Calculated properties

We ran HSE06 on a V_Al center in BeAl2SiN4 (space group #121) and found that its transition level ε(2-/3-) measured from the VBM is 3.36 eV and its transition level ε(2-/3-) measured down from the CBM is 1.33 eV.

We ran r²SCAN on Hf4Ru7As6 (space group #11) and found that its volume is 17 Å3/atom.

We ran r²SCAN on PtP2O6 (space group Pmna) (at 600 K) and found that its a-axis phonon thermal conductivity κ_ph is 6.1 W/m-K, its κ_ph ∥ b is 11 W/m-K and its lattice thermal conductivity along the c axis is 6.4 W/m-K.

We ran r²SCAN on Mg3Ir3Si8 (space group #216) and found that its ω_max is 453 1/cm, its average phonon frequency ⟨ω⟩ is 246 1/cm, its Debye temperature from the first moment of the phonon density of states is 472 K, its largest phonon band gap is 31 1/cm, its zero-point energy is 45.7 meV atom⁻¹ and its constant-volume specific heat capacity at 298 K is 0.350 J g⁻¹ K⁻¹.

When G-phase Nb6Co16Ge7 is calculated with r2SCAN, with independent particles, the extinction coefficient k of the film at 365 nm is 2.91 and the thin-film refractive index (n) at λ = 365 nm is 2.50.

When Zr6PtP2 (space group #189) is calculated with r²SCAN (remark: metallic, and in good metals electrons carry most of the heat), the B/G is 1.93, the longitudinal sound velocity is 5.55 km s⁻¹, the shear-wave speed c_s is 3.07 km s⁻¹, the average speed of sound is 3.43 km s⁻¹, the Debye temperature is 379 K and the κ_ph,min is 0.90 W/m-K.

When C14H18Cl2N6O6Pd (space group P-1) is calculated with r2SCAN+rVV10, the formation energy from the elements is -0.1 eV per atom.

We ran r²SCAN on A15 Nb3Sn (space group Pm-3n) (+1% uniaxial strain along [111]) and found that its lowest zone-center optical phonon frequency (negative if imaginary) is 70.03 1/cm.

When SrNiAlSi2 (space group #119) is calculated with r²SCAN, the Re(ε) at 633 nm is 7.8 and the imaginary part of the relative permittivity at 633 nm is 16.

We ran r²SCAN on Ti2Ta4V (space group P-1) and found that its magnitude of C_Q(V) is 2.03 MHz and its highest NQR transition frequency for V is 0.418 MHz.

When a N_i center in α-NaFeO2-type SrHfN2 is calculated with r2SCAN with HSE06 band edges (remark: further charges may be stable), the transition level ε(3+/2+) measured down from the CBM is 1.10 eV, the transition level ε(2+/+) measured from the VBM is 0.34 eV, the transition level ε(2+/+) measured down from the CBM is 0.85 eV and the transition level ε(+/-) measured from the VBM is 0.89 eV.

When calciborite (CaB2O4) (ion: Mn2+) is calculated with r2SCAN+U, scaled to measurement, the Mn²⁺ emission energy (r2SCAN+U) is 2.31 eV.

We ran r²SCAN on SnPb5Se6 (space group #162) and found that its lowest zone-center optical phonon frequency (negative if imaginary) is -65.61 1/cm.

When P-3m1 Sb2Te(0001) on Pnma BiF3(100) is calculated with r2SCAN+rVV10 with HSE06 band edges (remark: this method failed a lab check: a barrier's change between two metals on one substrate), the p-SBH is 4.47 eV.

When R-3 SbI3(10-11) on P42/mnm SnO2(110) is calculated with r2SCAN+rVV10, the interface separation energy is 0.706 J/m^2, the shortest interfacial contact distance is 2.00 Å and the interface dipole is -0.737 eV.

We ran r²SCAN on W2CoRh (space group #139) and found that its magnetic moment per atom is 0.0 μB per atom.

We ran r²SCAN on WRhIr2 (space group #40) (remark: metallic, and in good metals electrons carry most of the heat) and found that its B/G is 1.90, its longitudinal sound velocity is 5.60 km s⁻¹, its shear-wave speed c_s is 3.12 km s⁻¹, its average speed of sound is 3.47 km s⁻¹, its Debye temperature is 426 K and its κ_ph,min is 1.1 W/m-K.

When ordered Cs0.5Rb0.5VO3 (space group #15) is calculated with r²SCAN, the average electron effective mass is 3.60 m0.

We ran r²SCAN on TaCrSi (space group #189) and found that its V_zz at the Ta nucleus is 14.7 ×10²¹ V/m², its η of the EFG at Ta is 0.12, its magnitude of C_Q(Ta) is 1128 MHz, its highest NQR transition frequency for Ta is 241 MHz, its V_zz at the Cr nucleus is 3.11 ×10²¹ V/m² and its η of the EFG at Cr is 0.54.

When Ba6W2ON6 (space group #148) is calculated with r2SCAN shifted to the HSE06 gap, the RI (long-wavelength limit) is 2.42, the optical permittivity ε_opt is 5.84, the real part of the complex refractive index at 589 nm is 2.28, the long-wavelength refractive-index anisotropy is 0.235, the birefringence Δn at 589 nm is 0.395 and the direct optical absorption onset E_onset at 1 μm⁻¹ is 1.78 eV.

When beta-Mn3Al9Si is calculated with r2SCAN + spin-orbit coupling, the magnetocrystalline anisotropy constant is -0.19 MJ/m³, the magnetocrystalline energy is -0.075 meV per magnetic atom and the spin-only magnetisation is 0.33 T.

When GdRu2Si2 (space group #139) is calculated with r²SCAN, the V_zz at the Gd nucleus is -19.3 ×10²¹ V/m², the η of the EFG at Gd is 0.00, the magnitude of C_Q(Gd) is 594 MHz, the highest NQR transition frequency for Gd is 297 MHz, the V_zz at the Ru nucleus is 6.22 ×10²¹ V/m² and the η of the EFG at Ru is 0.00.

We ran BLYP+D3(BJ) on Na2CsNbO4 (space group #121) (-3% (001) biaxial strain, out-of-plane dimension fixed) and found that its lowest zone-center optical phonon frequency (negative if imaginary) is 90.28 1/cm, its ⟨ε_∞⟩ is 3.054, its zero-frequency electronic refractive index (directional average) is 1.748 and its birefringence (n_e − n_o) is 0.015.

When Lu3Co11B4 (space group #191) is calculated with r²SCAN, the volume is 11 Å3/atom.

We ran r2SCAN with HSE06 band edges on a Rh_Ta center in Sr2RhTaO6 (space group #87) (Δμ at the growth limit of lowest defect ΔH_f) (remark: further charges may be stable) and found that its formation energy (E_F = E_g/2) is -0.12 eV.

When thenardite (Na2SO4) is calculated with HSE06+D3, the volume is 12 Å3/atom. When it is measured, the volume is 12.67 Å³/atom (diffraction).

When Ba3Pd2Ga9 (space group #71) is calculated with r²SCAN, the Ba 5d partial density of states at the Fermi level per eV per Ba atom is 0.48, the Pd 4d partial density of states at the Fermi level per eV per Pd atom is 0.22, the Ga 4s partial density of states at the Fermi level per eV per Ga atom is 0.034 and the Ga 4p partial density of states at the Fermi level per eV per Ga atom is 0.31.

When Ca2NiPtO6 (space group P21/c) is calculated with HSE06, the calculated spin-resolved band gap (one channel) is 3.52 eV.

We ran r2SCAN+rVV10 on C14H12BBrN2O2 (space group #12) and found that its O 2p electron count per atom (filled states) is 4.9, its occupied O 2p band center relative to the valence band maximum is -3.39 eV, its N 2p electron count per atom (filled states) is 3.6, its occupied N 2p band center relative to the valence band maximum is -3.70 eV, its Br 4p electron count per atom (filled states) is 5.0 and its occupied Br 4p band center relative to the valence band maximum is -2.03 eV.

We ran r²SCAN on MgSn2S2Se (space group Immm) and found that its lowest zone-center optical phonon frequency (negative if imaginary) is -103.2 1/cm.

When Rb2YUTe4 (space group #10) is calculated with r2SCAN+rVV10, the effective mass of holes in the b direction is 1.1 m0.

We ran r²SCAN on Ba3ScGa2O8 (space group #12) and found that its NN Ga–O separation is 1.83 Å, its NN Sc–O separation is 2.09 Å and its NN Ba–O separation is 2.55 Å.